FeCoNi2Ge2 in P-3m1; r2SCAN; largest atomic moment: 2.90 μB; magnetisation: 0.00 T; size of the spin polarisation at Fermi level: 0.00 %; lead of parallel spins over the best other order: -27 meV per magnetic atom
ScCo2Ge in Fm-3m; r2SCAN; largest atomic moment: 1.15 μB; magnetisation: 0.00 T; size of the spin polarisation at Fermi level: 0.00 %; lead of parallel spins over the best other order: -31 meV per magnetic atom
VGa15Bi8P8 in C2; r2SCAN+rVV10; largest atomic moment: 1.88 μB; magnetisation: 0.00 T; lead of parallel spins over the best other order: -4 meV per magnetic atom
Fe3Al2Ge in P-3m1; r2SCAN; largest atomic moment: 1.97 μB; magnetisation: 0.00 T; size of the spin polarisation at Fermi level: 0.00 %
Ag12RuO4(PO4)3 in F222; r2SCAN; largest atomic moment: 1.23 μB; magnetisation: 0.08 T
MnPd2 in Pnma; r2SCAN; largest atomic moment: 4.16 μB; magnetisation: 0.00 T; size of the spin polarisation at Fermi level: 0.00 %; lead of parallel spins over the best other order: -88 meV per magnetic atom; vs experiment: ordered moment = 4 μB (orthorhombic, powder, for Mn, sample with 32 at% Mn, neutron diffraction)
Fe3Pt2Al in P2/m; r2SCAN (remark: the magnetic order is undecided); largest atomic moment: 3.19 μB; magnetisation: 1.31 T; size of the spin polarisation at Fermi level: 45 %; lead of parallel spins over the best other order: 2 meV per magnetic atom
CaV2O4 in Pnma; r2SCAN; largest atomic moment: 1.45 μB; magnetisation: 0.00 T; lead of parallel spins over the best other order: -25 meV per magnetic atom; vs experiment: ordered moment = 1.06 μB (CaFe2O4 type, powder, for V, 4.2 K, neutron diffraction)
Ca3Ni2V(P2O7)3 in P-1; r2SCAN+U (remark: the magnetic order is undecided); largest atomic moment: 2.29 μB; magnetisation: 0.03 T; lead of parallel spins over the best other order: -2 meV per magnetic atom